Simulation summary

At the PET-OMat-S+D3(BJ) (machine-learned potential) level, PtSn₃S₆Se₂ (P3m1, no. 156) (uniaxial strain ∥ [112̄0]: -1.2%) shows a volume per atom of 22.0 Å³ per atom. At the r²SCAN level, a (111)-oriented gamma-Mg₂GeO₄ surface (half a plane of Mg termination above 4 O, from the bulk band edges) shows a surface ionisation energy of 4.92 eV. At the DD-RSH-CAM level, a titanium interstitial (Tiᵢ) in Ti₃GeO₈ (C222, no. 21) shows a transition level (+4/+3) above Ev of 3.92 eV, a transition level (+4/+3) below Ec of 1.16 eV, a triple donor level (+3/+2) above Ev of 4.49 eV and a triple donor level (+3/+2) below Ec of 0.59 eV. At the r2SCAN+rVV10 level, Pt₃Y₈PTe₄ (R3̄m, no. 166) shows an EFG Vzz (P) of 0.51 ×10²¹ V/m² and a phosphorus electric field gradient (EFG) asymmetry parameter of 0.00. According to r²SCAN, the (001) surface of TiCuGe (Pnma) has a surface energy γ of 1.78 J m⁻². According to PET-OMat-S (machine-learned potential), GaAl3P2As2 (Amm2) (at 6 GPa) has an average κL at 300 K of 34.32 W/(m·K) and an average lattice thermal conductivity of the isotopically pure crystal at 300 K of 34.86 W/(m·K). At the r²SCAN level, intermetallic SrPdGa (Pbcm, no. 57) shows a resistivity × MFP, worst axis of 70.0 ×10⁻¹⁶ Ω m². According to r2SCAN + spin-orbit coupling, electrons in Ag2VO2(AsO4) (P-1) has a Seebeck coefficient at 900 K and a carrier concentration of 1e+18 cm⁻³ of -776 uV/K, a Seebeck coefficient at 900 K and a carrier concentration of 1e+19 cm⁻³ of -579 uV/K, a Seebeck coefficient at 900 K and a carrier concentration of 1e+20 cm⁻³ of -380 uV/K and a Seebeck coefficient at 900 K and a carrier concentration of 1e+21 cm⁻³ of -178 uV/K. At the HSEsol level, a sheet of PdSnSe4 shows an electron affinity (EA) of 5.07 eV. At the HSE06+D3 level, a sheet of Hf4TiSSe9 (Cm) (2 layers) shows a surface electron affinity (EA) of 5.05 eV. According to r²SCAN, HfRhGa2 (Cmcm) has a resistivity × MFP, worst axis of 24.6 ×10⁻¹⁶ Ω m². According to r2SCAN+rVV10, 6H SiC(0001)B grown on trigonal SrMg₂N₂(0001) has a work per unit area to separate the interface into two free surfaces of 2.79 J m⁻², a shortest film–substrate distance of 1.66 angstrom and an interfacial dipole of 1.19 eV. At the HSE06 level, intermetallic ZrNb₄ (C2/m, no. 12) shows a volume per atom of 18.8 Å³ per atom. At the SCAN+rVV10 level, Mg5InAl (P4/mmm) (remark: doubtful: the k-mesh, or the interpolation on it, may be too coarse) shows a DOS within ~0.2 eV of EF of 0.322 states/eV per atom. At the GW (G0W0@r2SCAN) level, BaTe₂O₆ (Cmcm, no. 63) shows a computed electronic band gap of 4.00 eV. Experimentally, Pd (Fm-3m) has a volume of 14.71 Å³/atom (diffraction). According to PBEsol, body-centered cubic Pd has a volume per atom of 14.7 Å³ per atom.